First-principles data

At the optB88-vdW level, TaSiC₂ (space group P-4m2, No. 115) (remark: doubtful: it includes the strain energy of another functional's geometry) shows a formation energy of -0.1 eV per atom.
At the r2SCAN+rVV10 level, the strontium copper phosphide SrCu₄P₂ (space group P4₂/mnm, No. 136) shows a density of 6.46 g/cm³, a cohesive energy of 4.10 eV/atom and a states at Fermi level of 0.189 per eV per atom.
According to DFT-r2SCAN, the potassium nickel tin arsenide K₅Ni₂Sn₇As₆ (space group P3m1, No. 156) has a density of 4.74 g/cm³, an energy above competing phases of 28 meV/atom, a cohesive energy of 3.08 eV/atom and a states at Fermi level of 0.15 per eV per atom.
According to r2SCANh, Ra2HgWO6 (space group Fm-3m) has a computed band gap of 3.4 eV.
At the DFT-r2SCAN level, Ba2AuTl (space group Fm-3m) shows a volume of 35 Å³ per atom.
According to DFT-PBE, La₂Y₂N₂S₃ (space group C2/m, No. 12) (nonmagnetic calculation) has a volume of 23 Å³ per atom.
At the r2SCAN+rVV10 level, RbAlGe₂O₆ (space group P1, No. 1) shows a shear modulus of 16 GPa and a Young's modulus of 41 GPa.
According to DFT-r2SCAN, the sodium silver bromide Na₃AgBr₄ (space group Pm-3m, No. 221) has a static dielectric constant of 8.
According to HSE06+D3, ordered HfSe₀.₅S₂.₅ (space group Pm, No. 6) has a computed band gap of 1.4 eV.
At the DFT-PBEsol level, B1 ZnO (at a pressure of 12 GPa) shows a shear modulus (Hill average) of 84.25 GPa, a Young's modulus (Hill average) of 226.6 GPa, an elastic constant C11 of 356.1 GPa, an elastic constant C12 of 187.5 GPa and an elastic constant C44 of 84.21 GPa. Experimentally, ZnO (wurtzite, P63mc) at ambient pressure has a shear modulus of 46 GPa (single crystal, average computed from measured stiffnesses) and a Young's modulus of 124 GPa.
According to r2SCAN+rVV10, LiBr₃·2H₂O (space group P1, No. 1) has a density of 2.83 g/cm³.
According to DFT (LDA), B2 MgAg (space group Pm-3m) has a volume of 17 Å³ per atom. Measurements on MgAg (Pm-3m) find a volume of 16.85 Å³/atom (diffraction).
According to DFT-r2SCAN, antiperovskite Sc3InN (space group Pm-3m) has a resistivity at 300 K of 21 μΩ cm.
According to DFT-PBE, tetragonal PbTiO₃ has a formation energy of -2.3 eV per atom. Measurements on it find a formation enthalpy of -1194 kJ/mol (298 K, Kubaschewski's thermochemical tables).
At the DFT-r2SCAN level, Ac2AuTl (space group Fm-3m) (no spin) shows a formation energy of -0.6 eV per atom.
At the DFT (LDA) level, a hexagonal La₂O₃(0001) slab (space group P-3m1, No. 164) (thickness t = 6.2 Å) shows a surface electron affinity of 2.2 eV. Experimentally, La2O3 (P-3m1) has a surface electron affinity of 1.9 eV.